Calculated properties

When Zn3V2TeO10 (P21/c) is calculated with DFT-HSE06, the calculated band-gap energy is 4.27 eV. When Zn3V2TeO10 (phase not stated) is measured, the band gap is 2.96 eV (monoclinic).
When Mo3CsI3Cl4 (P-31c) is calculated with r²SCAN+U+rVV10, the mean Bader atomic volume of cesium is 40.6 Å^3, the mean Bader atomic volume of molybdenum is 13.6 Å^3, the mean Bader atomic volume of iodine is 51.8 Å^3 and the mean Bader atomic volume of chlorine is 27.5 Å^3.
We ran DFT-PBEsol on AlMn2Ta (Fm-3m) and found that its net magnetic moment μ is 0.50 μB per atom.
When alpha-Li2O (uniaxially strained by +3% along [001]) is calculated with PBEsol+D3(BJ), the calculated band-gap energy is 4.86 eV. In the lab, unstrained Li2O (Fm-3m) shows an optical gap of 6.6 eV (optical absorption).
We ran DFT-r2SCAN on CrNbCs2As4 (Ccce) and found that its volumetric mass density is 4.51 g/cm³ and its cohesion energy is 3.26 eV/atom.
We ran DFT-r2SCAN on MoPt4Cu (C2/m) and found that its perceptual lightness L* is 86, its redness (a*) is 0.00, its CIE b* is 1 and its colour coordinate C* (CIELAB) is 1.
We ran r²SCAN+rVV10 on C14H17ClN2 (P-1) and found that its mean atoms-in-molecules (AIM) charge on C is 0.01 e, its mean atoms-in-molecules (AIM) charge on H is 0.13 e, its mean atoms-in-molecules (AIM) charge on N is -0.76 e and its mean atoms-in-molecules (AIM) charge on Cl is -0.76 e.
When VSrO3Cl (Pnma) (temperature: 600 K) is calculated with DFT-r2SCAN, the force from third-order IFCs as % of that from second-order IFCs at classical thermal displacements is 21, the four-phonon percentage of the total scattering rate of heat-carrying phonons is 18 and the 100 × κC/(κP + κC) is 34.
We ran DFT-r2SCAN on InCuRh2Sc4 (R-3m) and found that its Sc 3d contribution to N(EF) in states per eV per Sc atom is 0.56, its Rh 4d contribution to N(EF) in states per eV per Rh atom is 0.43, its Cu 3d contribution to N(EF) in states per eV per Cu atom is 0.12, its In 5s contribution to N(EF) in states per eV per In atom is 0.039 and its In 5p contribution to N(EF) in states per eV per In atom is 0.45.
When VMn5Ga2 (I4/mmm) is calculated with DFT-r2SCAN, the perceptual lightness L* is 78, the redness (a*) is 1, the CIE b* is 7 and the colour coordinate C* (CIELAB) is 7.
When IrPSe (P21/c) is calculated with DFT-r2SCAN, the phosphorus electric field gradient (Vzz) is 10.4 ×10²¹ V/m², the EFG asymmetry parameter η at the P site is 0.03, the selenium electric field gradient (Vzz) is 14.8 ×10²¹ V/m² and the EFG asymmetry parameter η at the Se site is 0.55.
When the (210) surface of rock-salt InP (Fm-3m) is calculated with DFT-r2SCAN, the WF is 4.66 eV. Measurements on InP (zincblende, F-43m) find a work function of 4.7 eV (300 K).
We ran DFT-r2SCAN on Zn5SeS4 (I-4m2) and found that its peak electromechanical coupling k² of the shear thickness mode is 0.3 %, its maximum effective transverse piezoelectric coefficient e31,f is 0.10 C/m2 and its maximum energy harvesting figure of merit is 0.1 GPa.
When NaCm2F9 (Cc) is calculated with DFT-r2SCAN, the ΔEf is -3.39 eV/atom.
When WNiO4 (P2/c) (start: r²SCAN) is calculated with spin-polarised G₀W₀@r²SCAN (with r²SCAN+U's spin-orbit coupling added), the spin–orbit-corrected G₀W₀(r²SCAN) bandgap is 3.44 eV, the CBM exchange splitting Δex (G₀W₀/r²SCAN + SOC) is 0.00 eV and the energy of the lowest unoccupied d level above the conduction band minimum (G0W0 on r2SCAN, with SOC) is 0.00 eV.
We ran DFT-r2SCAN on VFeCoIr (Pmmm) and found that its compression modulus is 207 GPa.
We ran DFT-r2SCAN on AlCu5Pd2 (P4/mmm) and found that its compression modulus is 167 GPa.
We ran DFT-r2SCAN on Mg2CoRuP2 (Ibam) and found that its elastic stiffness constant C44 is 59.8 GPa, its elastic stiffness constant C55 is 71.7 GPa and its elastic stiffness constant C66 is 59.6 GPa.
We ran r²SCAN+U on NiMgF4 (Cmmm) and found that its electron effective mass for density of states calculations is 25 m0, its conduction band effective density of states Nc at 300 K is 3.2e+21 per cm³, its gap to the next-higher conduction band in the same spin channel is 0.05 eV, its effective hole mass is 10 m0, its mh* (DOS) is 9.9 m0 and its NV (300 K) is 7.9e+20 per cm³.
We ran DFT-r2SCAN on Zr3Au4Sn4 (I-42m) and found that its number of 4d electrons per zirconium atom in filled states is 3.0, its barycentre of the filled part of the Zr 4d band referenced to the valence band edge Ev is -2.41 eV, its number of 5d electrons per gold atom in filled states is 9.5, its barycentre of the filled part of the Au 5d band referenced to the valence band edge Ev is -5.52 eV, its number of 5s electrons per tin atom in filled states is 1.5 and its barycentre of the filled part of the Sn 5s band referenced to the valence band edge Ev is -7.49 eV.
We ran DFT-r2SCAN on PtMoHf6 (I4/mmm) and found that its nearest-neighbour bond length d(Hf–Mo) is 2.85 Å, its nearest-neighbour bond length d(Hf–Pt) is 2.85 Å and its Hf–Hf nearest-neighbor distance is 3.06 Å.
We ran DD-RSH-CAM on fluorine at the sulfur position in GeS2 (I-42d) and found that its ε(+1/0) − Ev is 2.24 eV, its Ec − ε(+1/0) is 2.18 eV, its ε(0/-1) − Ev is 2.46 eV and its Ec − ε(0/-1) is 1.97 eV.
We ran r²SCAN+rVV10 on Mn2PS6 (P-31m) and found that its mean vibrational wavenumber of the Mn sublattice is 247 cm⁻¹, its mean vibrational wavenumber of the P sublattice is 300 cm⁻¹ and its mean vibrational wavenumber of the S sublattice is 271 cm⁻¹.
When free carriers (electrons) in orthorhombic Ca2Si is calculated with r²SCAN+SOC (remark: The undoped crystal's own electrons and holes change the coefficient by 10 μV/K or more up to 10¹⁸ per cm³ at 600 K and up to 10¹⁹ at 900 K, and the second set's often at heavier doping and lower temperature too. Those values hang on the gap, and on giving electrons and holes the same relaxation time. r2SCAN usually makes a gap too narrow. HSE06 gives these bands a gap of 0.71 eV), the peak thermoelectric power factor per relaxation time at 300 K for a thermopower magnitude of 100 μV/K or more is 3.3 ×10¹⁰ W/(m K² s) and the peak thermoelectric power factor per relaxation time at 600 K for a thermopower magnitude of 100 μV/K or more is 25 ×10¹⁰ W/(m K² s).